Computed values

[r²SCAN] LuHf₂TaO₈ in P2: V/N = 12.3 Å^3/atom
[r2SCAN+D4] AsSeCl in P2₁/c: V/N = 26.7 Å^3/atom
[r2SCAN+rVV10] Cs₂PbBrF₆ in C2/m: V/N = 23.0 Å^3/atom
[r²SCAN] pseudo-orthorhombic CaAl₂Si₂O₈: V/N = 13.2 Å^3/atom [experiment: CaAl2Si2O8 (P-1): volume 12.87 Å³/atom (diffraction)]
[r2SCAN+rVV10] Cu₂SiS₃ in Cmc2₁: V/N = 17.2 Å^3/atom
[r²SCAN] Hf₄Ti₂C in P-3m1: V/N = 18.3 Å^3/atom
[r²SCAN] Th₃IrBe₂Al₃ in P-62m: V/N = 20.2 Å^3/atom
[GGA-PBE] EuBeSbH in P4/nmm: V/N = 18.0 Å^3/atom
[r²SCAN] TlAlF₄ in C2/c: V/N = 13.6 Å^3/atom [experiment: TlAlF4 (P4/mmm): volume 13.87 Å³/atom (diffraction)]
[r²SCAN] ScNbB2 in Amm2: V/N = 12.3 Å^3/atom
[r²SCAN] NiSi₂P₃ in Cmc2₁: V/N = 17.1 Å^3/atom
[r²SCAN] Bi₂ScO₄I in P4/mmm: V/N = 17.5 Å^3/atom
[LDA] AgCuAl₂ in R3m: V/N = 14.5 Å^3/atom
[r2SCAN+rVV10] CaAuAs in P63/mmc: V/N = 22.0 Å^3/atom
[r2SCAN+rVV10] CeGeO4 in I41/amd: V/N = 13.5 Å^3/atom
[r²SCAN] MgAl₆SiC₄O₄ in Pm: V/N = 11.1 Å^3/atom